{"compound": "SrO", "space_group": "#194", "method": "LDA", "atomic volume [Å³/atom]": 15.9, "experiment": "SrO (Fm-3m): volume = 17.01 Å³/atom (diffraction)"}
{"compound": "Y6TeO12", "space_group": "#148", "method": "r2SCAN", "atomic volume [Å³/atom]": 13.6}
{"compound": "Pd2TiGe", "space_group": "#139", "method": "r2SCAN", "atomic volume [Å³/atom]": 14.9}
{"compound": "Ag3GeS4", "space_group": "#31", "system": "+2% [001] uniaxial strain", "method": "r2SCAN", "atomic volume [Å³/atom]": 22.3}
{"compound": "Zr4SnSb7", "space_group": "#6", "method": "r2SCAN", "atomic volume [Å³/atom]": 24.2}
{"compound": "Tl2PtBr5F", "space_group": "#107", "method": "r2SCAN", "atomic volume [Å³/atom]": 29.3}
{"compound": "La4RuAu3", "space_group": "#123", "method": "r2SCAN", "atomic volume [Å³/atom]": 25.7}
{"compound": "DyYbHf", "space_group": "#129", "method": "r2SCAN", "atomic volume [Å³/atom]": 28.0}
{"compound": "TaNi4Al5", "space_group": "#123", "method": "PBEsol", "atomic volume [Å³/atom]": 12.6}
{"compound": "Sr2Mg4Ga3Al", "space_group": "#115", "method": "r2SCAN", "atomic volume [Å³/atom]": 24.5}
{"compound": "Cr2GeVSe6", "space_group": "#146", "method": "r2SCAN", "atomic volume [Å³/atom]": 20.8}
{"compound": "Lu3InC", "space_group": "#221", "system": "-0.8% equibiaxial strain in (110)", "method": "BLYP", "atomic volume [Å³/atom]": 22.3}
{"compound": "Fe4Pt", "space_group": "#87", "method": "r2SCAN", "atomic volume [Å³/atom]": 12.7}
{"compound": "VAg2As2", "space_group": "#12", "method": "r2SCAN+rVV10", "atomic volume [Å³/atom]": 16.6}
{"compound": "ZrPd5Ga", "space_group": "P4/mmm", "system": "+2% uniaxial strain along [001]", "method": "r2SCAN+SOC", "atomic volume [Å³/atom]": 16.2}
{"compound": "TiCo4Cu", "space_group": "#216", "method": "r2SCAN", "remark": "doubtful", "atomic volume [Å³/atom]": 12.0}
{"compound": "SrAu2GeO4", "space_group": "#23", "method": "PET-MAD-S 1.6 (machine-learned potential)", "atomic volume [Å³/atom]": 16.8}
{"compound": "Sc4InSnN", "space_group": "#63", "method": "r2SCAN", "atomic volume [Å³/atom]": 20.5}
{"compound": "BaNd2Mo4O16", "space_group": "C2/c", "method": "r2SCAN", "atomic volume [Å³/atom]": 14.5, "experiment": "volume = 14.38 Å³/atom (diffraction)"}
{"compound": "Mn5Ti3O16", "space_group": "#8", "method": "r2SCAN+U", "atomic volume [Å³/atom]": 10.6}
{"compound": "SmYO2Br2", "space_group": "#51", "method": "r2SCAN", "atomic volume [Å³/atom]": 21.5}
{"compound": "Sn3Ge7Si6", "space_group": "#160", "method": "MACE-MPA-0 (machine-learned potential)", "atomic volume [Å³/atom]": 24.2}
{"compound": "Hf8In", "space_group": "#139", "method": "r2SCAN-L", "atomic volume [Å³/atom]": 22.2}
{"compound": "Li2SrNb2O7", "space_group": "I4/mmm", "method": "r2SCAN", "atomic volume [Å³/atom]": 11.8, "experiment": "volume = 11.76 Å³/atom (diffraction)"}